Experimental results

- Sr8Fe8O23 (tetragonal oxygen-vacancy-ordered perovskite, I4/mmm, Z = 2): conventional cell volume (experimental) 919.5 Å³, or 11.79 Å³ per atom
- BaPtAs2 (Cmcm, Z = 4, X-ray diffraction): conventional cell volume (experimental) 367.6 Å³, or 22.98 Å³ per atom